First-principles data

We ran DFT (r2SCAN) on Sc2RhAs2 (space group P63/mmc) and found that its Sc-3d N(E<sub>F</sub>) per eV per Sc atom is 0.28, its Rh-4d N(E<sub>F</sub>) per eV per Rh atom is 0.27, its As-4s N(E<sub>F</sub>) per eV per As atom is 0.005 and its As-4p N(E<sub>F</sub>) per eV per As atom is 0.18.
We ran DFT (r2SCAN) on Sr3MnN3 (space group Cmcm) and found that its Sr RMS displacement per axis at 298 K is 0.089 angstrom, its Mn RMS displacement per axis at 298 K is 0.074 angstrom and its N RMS displacement per axis at 298 K is 0.094 angstrom.
When Ni4PdPt3 (space group P4mm) is calculated with DFT (r2SCAN), the μ<sub>0M</sub> is 0.53 T and the spin polarization of the density of states at the Fermi level is -61 %.
When GaAl<sub>3</sub>SbAs<sub>3</sub> (space group P3m1) is calculated with M06, the calculated min. direct gap is 1.255 eV.
When Ca2Cu(PO4)2 (space group P-1) is calculated with DFT (r2SCAN), the P–O nearest-neighbor distance is 1.53 angstrom, the Cu–O nearest-neighbor distance is 1.94 angstrom and the Ca–O nearest-neighbor distance is 2.34 angstrom.
We ran PET-OMat-S (machine-learned potential) on Fe<sub>2</sub>O<sub>5</sub> (space group C2/m) (remark: not the ground state) and found that its K<sub>0</sub> is 66 GPa.
We ran r2SCAN+rVV10 on the BaLaAgSe<sub>2</sub>S (001) surface (space group Cmcm) (terminated by half a layer of BaAgS over Se) and found that its surface energy per unit area is 0.8 J m-2.
When NiCu2Sn2 (space group P-6m2) is calculated with DFT (PBEsol), the E<sub>f</sub> is -0.1 eV/atom.
We ran r2SCAN+rVV10 on K<sub>6</sub>HgO<sub>2</sub> (space group P-31m) and found that its abs(C<sub>Q</sub>) for O is 0.213 MHz and its highest pure quadrupole resonance frequency of oxygen is 0.064 MHz.
When the TiOsP (10-11) surface (space group P-62m) is calculated with r2SCAN+rVV10, the work function φ is 4.0 eV.
When PtNi (space group R-3m) (+1% (11-20) biaxial strain, out-of-plane dimension fixed) is calculated with DFT (r2SCAN), the net magnetic moment μ is 0.6 μ_B/atom. Experimentally, unstrained Ni0.5Pt0.5 (alloy, Fm-3m) has a saturation moment per atom of 0.22 μB (average moment per atom).
We ran DFT (r2SCAN) on Cu<sub>8</sub>Zn<sub>2</sub>Al (space group C2/m) and found that its modulus of rigidity (G) is 48.6 GPa, its Young's modulus (Y) is 131 GPa, its Poisson's ratio ν is 0.35, its D<sub>calc</sub> is 8.36 g/cm^3, its bulk modulus −V(∂P/∂V) is 148 GPa and its universal anisotropic index is 4.0.
We ran r2SCAN+rVV10 on C<sub>12</sub>H<sub>24</sub>INaO<sub>6</sub> (space group R-3) and found that its elastic stiffness constant C<sub>11</sub> is 26.0 GPa, its elastic stiffness constant C<sub>12</sub> is 8.4 GPa, its elastic stiffness constant C<sub>13</sub> is 12.0 GPa, its elastic stiffness constant C<sub>33</sub> is 28.8 GPa, its elastic stiffness constant C<sub>44</sub> is 10.5 GPa and its elastic stiffness constant C<sub>14</sub> is 0.7 GPa.
We ran DFT (r2SCAN) on V<sub>6</sub>WMn<sub>2</sub> (space group C2/m) and found that its K<sub>0</sub> is 233 GPa.
We ran r2SCAN+rVV10 on CsTl<sub>2</sub>IrBr<sub>8</sub> (space group P2/m) and found that its calculated bandgap energy is 0.0 eV.
We ran DFT (r2SCAN) on VNi4Pt3 (space group I4/mmm) and found that its elastic stiffness constant C<sub>11</sub> is 332 GPa, its elastic stiffness constant C<sub>12</sub> is 170 GPa, its elastic stiffness constant C<sub>13</sub> is 186 GPa, its elastic stiffness constant C<sub>33</sub> is 284 GPa, its elastic stiffness constant C<sub>44</sub> is 137 GPa and its elastic stiffness constant C<sub>66</sub> is 123 GPa.